## CaC2-type BaC2
GGA-PBEsol results
volume: 22.2 Å³ per atom

## Ni7Pt4 (space group P-1)
r²SCAN results
volume: 12.6 Å³ per atom

## AlAgSe2 (space group No. 194)
PET-MAD-S 1.6 (machine-learned potential) results
volume: 23.2 Å³ per atom
experiment: AlAgSe2 (I-42d): volume = 23.83 Å³/atom (diffraction)

## C6H8N2O4S (space group No. 11)
r2SCAN+rVV10 results
volume: 9.9 Å³ per atom

## AgPt3Y4 (space group No. 6)
r²SCAN results
volume: 22.6 Å³ per atom

## pyrochlore Cd2Sb2O7
HSE06 results
volume: 12.4 Å³ per atom

## Ba2SH2 (space group P-3m1), at 1.5 GPa
GGA-PBEsol results
volume: 23.8 Å³ per atom

## NaSb (space group No. 14)
r2SCAN+rVV10 results
volume: 29.2 Å³ per atom
experiment: volume = 29.80 Å³/atom (diffraction)

## BiLaBaO4 (space group No. 74)
r²SCAN results
volume: 20.0 Å³ per atom

## WMo2S2Te4 (space group P3m1)
PET-OMAD-S+D3(BJ) (machine-learned potential) results
volume: 21.2 Å³ per atom

## SnIn2CdAs4 (space group No. 121)
GGA-PBEsol results
volume: 28.1 Å³ per atom

## SnVTi2 (space group No. 123)
r²SCAN results
volume: 17.3 Å³ per atom

## Hg2SnGeBi3P (space group No. 1)
GGA-PBEsol results
volume: 31.4 Å³ per atom

## La3Fe2Cr2CmO12 (space group No. 25)
r2SCAN+U results
volume: 11.8 Å³ per atom

## InTi3B (space group No. 221)
LDA results
volume: 15.3 Å³ per atom

## AuGeAs2 (space group No. 12), +1% biaxial strain in the (100) plane
r²SCAN results
volume: 20.5 Å³ per atom

## NaNO2 (space group Imm2)
vdW-DF3-opt2 results
volume: 13.0 Å³ per atom
experiment: volume = 13.00 Å³/atom (30 K, diffraction)

## TiSiTe (space group P4/nmm)
vdW-DF3-opt2 results
remark: doubtful: it relaxed to a cell whose proportions differ from the given one's by over 8%
volume: 19.9 Å³ per atom

## Ba3GeCl2 (space group No. 15)
r2SCAN+rVV10 results
volume: 35.6 Å³ per atom

## Cu3Pt (space group No. 65)
EAM (force field) results
remark: doubtful: it relaxed to a cell whose proportions differ from the given one's by over 8%
volume: 11.8 Å³ per atom

## VOF2 (space group No. 14)
r2SCAN+U results
volume: 12.3 Å³ per atom

## Mg4NiO4(OH)2 (space group P-3m1)
r2SCAN+U+rVV10 results
volume: 8.7 Å³ per atom

## Ru3CuNi2Pt2 (space group No. 107)
r²SCAN results
volume: 13.0 Å³ per atom

## SnBaS2 (space group No. 6)
PET-MAD-S 1.6 (machine-learned potential) results
volume: 28.7 Å³ per atom
experiment: SnBaS2 (P21/c): volume = 28.57 Å³/atom (diffraction)

## Np2CeCs2S6 (space group No. 12)
r2SCAN+rVV10 results
volume: 32.8 Å³ per atom

## zircon-type CrYO4
SCAN results
volume: 13.1 Å³ per atom
experiment: volume = 13.17 Å³/atom (diffraction)

## AgScTe2 (space group P3m1)
r2SCAN+rVV10 results
volume: 28.8 Å³ per atom

## KCsBrI (space group No. 160), -1% uniaxial strain along [0001]
SCAN+rVV10 results
volume: 44.8 Å³ per atom

## GaAlIn2S4 (space group No. 5), at 4 GPa
GGA-PBEsol results
volume: 20.2 Å³ per atom

## Pt3Se (space group No. 63), at 4 GPa
GGA-PBEsol results
volume: 15.9 Å³ per atom

## LiRbS (space group No. 187)
MS2 results
volume: 24.8 Å³ per atom
experiment: LiRbS (P4/nmm): volume = 23.67 Å³/atom (diffraction)

## Mg5STe4 (space group No. 119)
PET-MAD-S 1.6+D3(BJ) (machine-learned potential) results
volume: 30.6 Å³ per atom